Computed values

With DFT (r2SCAN), we obtain for NaV2Br2Cl4 (Pnn2) a theoretical density of 3.38 g cm⁻³, an energy above the convex hull of competing phases of 62 meV/atom, a cohesive energy Ec of 3.60 eV/atom and a DOS at EF of 0.40 per eV per atom.
With DFT (r2SCAN), we obtain for SrCu2As2 (No. 139) a theoretical density of 6.39 g cm⁻³, an energy above the convex hull of competing phases of 11 meV/atom, a cohesive energy Ec of 3.66 eV/atom and a DOS at EF of 0.33 per eV per atom.
Calculations on Na2ThSb2 (P-3m1) with r2SCAN+rVV10 yield a theoretical density of 5.53 g cm⁻³, an energy above the convex hull of competing phases of 30 meV/atom and a cohesive energy Ec of 3.63 eV/atom.
Calculations on CaPt5 (No. 191) with DFT (PBEsol) yield a theoretical density of 15.76 g cm⁻³, a mean nearest-neighbour (NN) spacing of 2.730 Å, a cell length a of 5.311 Å, a unit-cell edge length c of 4.380 Å and a mean first-shell distance ⟨R⟩ for the Pt site of 2.667 Å. Experiment gives CaPt5 (P6/mmm) a = 5.322, c = 4.368 Å.